Simulation summary

Calculations on BaPb(CO3)2 (C2/c) with r2SCAN yield a formation energy relative to the convex hull of 22 meV per atom, a cohesive energy Ec of 5.66 eV/atom, a volumetric mass density of 5.14 g/cm3 and a heat of formation with spin-orbit effects included of -1.914 eV/atom. With r2SCAN+rVV10, we obtain for AgGaI2Br2 (P1) an electric field gradient Vzz at Ag of 1.17 ×10²¹ V/m², an Ag quadrupolar asymmetry parameter ηQ of 0.75, an electric field gradient Vzz at Ga of 0.68 ×10²¹ V/m², a Ga quadrupolar asymmetry parameter ηQ of 0.41, a size of the Ga NMR quadrupolar coupling CQ of 2.82 MHz and a highest Ga NQR frequency of 1.45 MHz. Calculations on a-Hf0.45Sr0.22Ta0.22Ti0.11O1.89 with r2SCAN (remark: a learned potential made the glass) yield a DC dielectric constant of 17.788. With r2SCAN, we obtain for BiIn2TeO8 (Cmmm) a T_lum (film thickness 10 nm) of 80 %, a spectral width of the hyperbolic regime of 1.36 eV and a mean imaginary part of the interband dielectric function from 800 to 2500 nm of 0.01. Calculations on C15 TaCr2 (-2% uniaxial strain parallel to [111]) with PBEsol yield an atomic volume of 13.4 Å^3/atom. In experiments on unstrained TaCr2 (P63/mmc), the volume is 14.11 Å³/atom (diffraction). With r2SCAN, we obtain for LaAg2ZnF8 (lanthanum silver zinc fluoride) (P-1) a density of states at the Fermi level of 0.56 per eV per atom. With r2SCAN, we obtain for La3TaPd12 (P4/mmm) a D(EF) with spin-orbit interaction of 0.16 per eV per atom. With r2SCAN, we obtain for Sc2O2Se (I4/mmm) a B0 of 107 GPa. Calculations on SrLaPd2As2 (strontium lanthanum palladium arsenide) (Imm2) with PBEsol yield an E_f of -1.12 eV/atom. With HSE06 with spin-orbit coupling where it matters, over all directions, we obtain for MgAl2Te4 (magnesium aluminum telluride) (Fd-3m) a conduction-band effective mass of 0.31 m0. Calculations on LaBi3Ni4O12 (lanthanum bismuth nickel oxide) (P1) with r2SCAN+U shifted to the HSE06 gap yield a calculated absorption threshold measured from the band-gap energy of 0.15 eV, an energy at which direct absorption first reaches 10 per micrometre of 1.84 eV, a direct optical absorption coefficient α at λ = 589 nm of 15 per μm and a η_max of an ideal 0.5 μm thick solar cell (direct transitions only) of 24.6 %. Calculations on K16CoMo7O30(O2) (Pm) with r2SCAN+U yield an E_f of -2.05 eV/atom. With r2SCAN, we obtain for Li2TiF6 (P-31m) a calculated maximum bandgap in the neighbourhood of the Fermi energy of 5.500 eV and a calculated E_gap (HOMO-LUMO) of 5.500 eV. Calculations on NaLiCuPS4 (I-4) (+0.8% biaxial strain in the (001) plane) with PBEsol yield a lowest Γ-point phonon frequency excluding acoustic modes (imaginary reported as negative) of 66.36 1/cm, a ⟨ε∞⟩ of 5.795, a static refractive index n(0) averaged over directions of 2.407 and a signed birefringence (nε − nω) of -0.020. Calculations on AsOF (Cc) (ε_biax = +3% in the (100) plane) with PBEsol+D3(BJ) yield a conduction-band effective mass of 0.86 m0. With r2SCAN, we obtain for the Zn-In-Sn compound ZnIn14Sn (P4/mmm) an unscreened Drude plasma frequency ħω_p of 8.93 eV, a lowest principal unscreened plasma frequency of 8.28 eV, a ħω of the lowest plasmon of 11.17 eV, a quasi-static Q_LSPR (−ε1/ε2) at 633 nm of 2.5, a solar absorptance of an opaque sample of 10 % and a T_lum (film thickness 10 nm) of 14 %. Calculations on the Co-Ni compound Co5Ni4 (I4/mmm) with PBEsol yield a density of states N(E) averaged over approximately EF ± 0.2 eV of 1.136 states/eV per atom, an electron spin polarization in an energy window around EF of -72.40 % and a largest local spin magnetic moment μ_spin of 1.658 μ_B. Calculations on VNi2Ir8 (C2/m) with r2SCAN yield a D(EF) with spin-orbit interaction of 0.92 per eV per atom and a cohesive energy per atom with spin-orbit coupling (SOC) of 6.06 eV/atom. With r2SCAN, we obtain for the Mg-Co-In compound Mg3Co2In7 (C2/c) a net spin moment of 0.10 μB/atom. Calculations on ScHf4P5 (R-3m) with r2SCAN yield a density of states at the Fermi level of 0.35 per eV per atom. Calculations on the Pd-Ag-Bi compound Pd4AgBi (C2/m) with r2SCAN yield an unscreened Drude plasma frequency ħω_p of 5.09 eV, a lowest principal unscreened plasma frequency of 4.37 eV, a quasi-static Q_LSPR (−ε1/ε2) at 633 nm of 0.51, a solar absorptance of an opaque sample of 34 %, a T_lum (film thickness 10 nm) of 28 % and a spectral width of the hyperbolic regime of 0.00 eV. Calculations on Zr3ZnC (zirconium zinc carbide) (Cmcm) with r2SCAN yield a Zr–C nearest-neighbor distance of 2.29 Å and a Zr–Zn nearest-neighbor distance of 2.83 Å. Calculations on Cs3RbMo2O8 (cesium rubidium molybdenum oxide) (P-3m1) with r2SCAN yield an n-type DOS effective mass of 5.5 m0, a conduction-band effective DOS at 300 K of 3.2e+20 cm^-3, a gap to the next-higher conduction band of 0.06 eV, a mh* of 18 m0, a hole density-of-states effective mass of 19 m0 and a hole effective density of states (Nv) at 300 K of 2.1e+21 cm^-3. With r2SCAN+rVV10, we obtain for Sr2P2Se6 (P2_1/c) a highest phonon frequency ω_max of 485 1/cm, an average phonon wavenumber of 178 1/cm, a Debye temperature from the mean phonon frequency of 342 K, a maximum phonon gap of 141 1/cm, a zero-point vibrational energy (ZPVE) of 33.1 meV per atom and a specific heat at constant volume at 298 K of 0.322 J/g·K.